Computed values

Task: estimate the r²SCAN+U ΔSCF, scaled to measurement result for CaGdThP3O12 (space group P1, No. 1).
Answer: predicted lowest Ce³⁺ 4f → 5d excitation energy 4.31 eV

Q: What does r²SCAN+U ΔSCF, scaled to measurement give for CsBa2Sr4Ca2H5S6 (space group I4/mmm)?
A: The predicted lowest Ce³⁺ 4f → 5d excitation energy is 2.16 eV.

Task: estimate the r²SCAN+U ΔSCF, scaled to measurement result for olivine-type Ca2SiS4 (site: Ca1).
Answer: predicted lowest Ce³⁺ 4f → 5d excitation energy 2.63 eV

Task: estimate the PBEsol ΔSCF, scaled to measurement result for AlCaBO4 (space group Pnma, No. 62).
Answer: predicted lowest Ce³⁺ 4f → 5d excitation energy 3.50 eV